When NaLi3SiO4 (I41/a, Z = 16, 293 K, diffraction) is measured, the unit-cell volume is 1470 Å³.

Researchers measured Ba4PrMn3O12 (R-3m, hexagonal axes, 60 atoms per cell, diffraction) and found that its unit-cell volume is 831 Å³.

When BiSBr (Pnma, 12 atoms per cell, powder X-ray diffraction) is measured, the unit-cell volume is 327 Å³.

When EuPd3 (Cu3Au type, Pm-3m, 4 atoms per cell) is measured, the unit-cell volume is 69 Å³.

When SrBiBrO2 (Cmcm, 20 atoms per cell, diffraction) is measured, the unit-cell volume is 418 Å³.

Researchers measured Na2Fe2S2O (I4/mmm, Z = 2, synchrotron X-ray and neutron powder diffraction) and found that its unit-cell volume is 229 Å³.

Researchers measured Ba2MgWO6 (Fm-3m, 40 atoms per cell, diffraction) and found that its unit-cell volume is 533 Å³.

Researchers measured C5H6O2N2Br2 (Pnma, Z = 4, 291 K, diffraction) and found that its unit-cell volume is 841 Å³.

When Ta3Sn (Pm-3n, 8 atoms per cell, X-ray diffraction) is measured, the unit-cell volume is 147 Å³.

Researchers measured LiCdBO3 (P-1, 12 atoms per cell, diffraction) and found that its unit-cell volume is 132 Å³.

Researchers measured CaMg2 (MgZn2 type (C14), P63/mmc, Z = 4) and found that its unit-cell volume is 338 Å³.

Researchers measured KLiSe (P4/nmm, Z = 2, diffraction) and found that its unit-cell volume is 148 Å³.

Researchers measured DyV6Sn6 (P6/mmm, Z = 1, single crystal, 295 K, single-crystal X-ray diffraction) and found that its unit-cell volume is 242 Å³.

When Ti6Ni16Si7 (Th6Mn23 type (G phase), Fm-3m, 116 atoms per cell) is measured, the unit-cell volume is 1400 Å³.

When Y2Co17 (Th2Zn17 type, R-3m, hexagonal axes, 57 atoms per cell) is measured, the unit-cell volume is 734 Å³.

When Be3Al2Si6O18 (beryl, P6/mcc, 58 atoms per cell) is measured, the unit-cell volume is 675 Å³.